Calculated properties

Within r2SCAN, LiBF4 (space group No. 141) is found to have a volumetric mass density of 2.72 g/cc, an energy above the lowest-energy combination of other phases of 31 meV atom⁻¹ and an energy of cohesion of 5.02 eV/atom. Experiment gives LiBF4 (orthorhombic) a density of 1.967 g/cm³.

Within PET-OMAD-S (machine-learned potential), NbO (space group No. 221) (at a pressure of 3 GPa) is found to have an arithmetic mean of the Voigt and Reuss shear moduli of 121.2 GPa, a Hill Young's modulus E_H of 313.2 GPa, a c11 of 503.9 GPa, a c12 of 123.8 GPa, a c44 of 89.01 GPa and a polycrystalline Poisson's ratio ν (Hill average) of 0.292.

Within PBEsol, MgZn3S4 (space group I-42m) is found to have an atomic volume of 20.0 Å^3/atom.

RbZrAsS (space group No. 160) was studied in HSE06, where its calculated E_g^dir equals 1.67 eV and its volumetric mass density equals 4.54 g/cc.

GeSi2 (space group No. 156) was studied in PET-OMAD-S (machine-learned potential) (remark: without LO-TO splitting), where its highest Γ-point phonon frequency equals 481 cm^-1.

3R-TaS2 (space group R3m) (at 1 GPa) was studied in rev-vdW-DF2, where its atomic volume equals 18.9 Å^3/atom. In the lab, TaS2 (Fmm2) at ambient pressure shows a volume of 35.06 Å³/atom (diffraction).

Ba2TiPbO6 (space group No. 225) was studied in PBEsol (remark: doubtful: the cell's symmetry or starting geometry may have kept it from a lower structure), where its ε(0) equals 49.5.

Within PBE0@PBE, MgCdS2 (space group No. 156) is found to have a calculated direct band gap of 3.691 eV.

pseudobrookite-type CoTi2O5 was studied in PBE, where its volumetric mass density equals 4.20 g/cc, its energy above the lowest-energy combination of other phases equals 57 meV atom⁻¹ and its energy of cohesion equals 6.36 eV/atom.

double perovskite Sr2ZnMoO6 (space group No. 87) was studied in r2SCAN, where its calculated Kane energy parameter of the lowest vertical band-to-band transition equals 0.58 eV.

HfPbSi4N8 (space group No. 6) was studied in PBEsol, where its formation energy per atom equals -0.73 eV/atom.

Within r²SCAN+rVV10, Au2Sc3F15 (space group No. 65) is found to have a formation energy per atom of -2.99 eV/atom.

Pd3V2F12 (space group R-3) was studied in r²SCAN+U, where its volumetric mass density equals 4.84 g/cc.

LiAlSbI7 (space group No. 4) was studied in r²SCAN+rVV10, where its volumetric mass density equals 4.45 g/cc, its energy above the lowest-energy combination of other phases equals 35 meV atom⁻¹ and its energy of cohesion equals 2.53 eV/atom.

Within PBEsol, rutile GeO2 (space group No. 136) (at a pressure of 6 GPa) is found to have a bulk modulus K of 261 GPa. Measurements on GeO2 (rutile type, P42/mnm) find a bulk modulus of 265 GPa (K' fixed at 4, high-pressure X-ray diffraction).

Within r2SCAN, CdVO3 (space group No. 63) is found to have a volumetric mass density of 4.35 g/cc, an energy above the lowest-energy combination of other phases of 25 meV atom⁻¹ and an energy of cohesion of 4.96 eV/atom.

Within r²SCAN+U, α-Cu3V2O8 (space group No. 2) (remark: the magnetic order is undecided) is found to have a maximum local magnetic moment of 0.66 Bohr magnetons.

B1 LaP (+0.75% strain applied along the [001] axis) was studied in PBE, where its D(E) averaged from about 0.2 eV below to about 0.2 eV above E_F equals 0.102 states/eV per atom.

Within r2SCAN, Li2(BF4)(BH4) (space group No. 122) is found to have an atomic volume of 11.2 Å^3/atom.

Within r²SCAN+rVV10, TlZnPS4 (space group No. 23) is found to have a volumetric mass density of 4.10 g/cc, an energy above the lowest-energy combination of other phases of 28 meV atom⁻¹ and an energy of cohesion of 3.39 eV/atom.

Within r2SCAN, TiCu2Al (space group No. 99) is found to have a θ_D^el of 396.7 K.

HfPtSi (space group No. 216) (+2.4% (001) biaxial strain) was studied in GW (G0W0 from PBE), where its calculated E_g equals 1.39 eV.

Neutral interstitial zirconium in ZrTe2 (space group No. 164) (-0.75% biaxial strain in the (0001) plane, 27-atom supercell) was studied in PBE+D3(BJ), where its maximum change in position of a host atom equals 0.157 Å.

Within PBEsol, NaSn (space group No. 123) is found to have a c33 of 58.77 GPa, a c44 of 17.09 GPa, a polycrystalline Poisson's ratio ν (Hill average) of 0.246, a polycrystalline longitudinal sound velocity of 3.576 km s⁻¹, an isotropic aggregate V_S of 2.075 km s⁻¹ and a θ_D^el of 233.7 K.